BaSrCaMg (#99) by DFT-r2SCAN -> bulk modulus B0 15 GPa
TiCo (#221), spin-restricted by r²SCAN+rVV10 -> bulk modulus B0 199 GPa; vs expt.: TiCo (Pm-3m): bulk modulus = 154 GPa
Ni2AlGe3 (#20) by DFT-r2SCAN -> bulk modulus B0 134 GPa
CaZnGeO4 (Cmcm) by DFT-r2SCAN -> bulk modulus B0 120 GPa
Sr3Ni2Sn4 (C2/m) by DFT-r2SCAN -> bulk modulus B0 50 GPa
Pd3Ag4Bi (#139) by DFT-r2SCAN -> bulk modulus B0 112 GPa
Ca8NiAu2 (#12) by DFT-r2SCAN -> bulk modulus B0 28 GPa
Ag3Al5 (#8) by EAM (force field) -> bulk modulus B0 99 GPa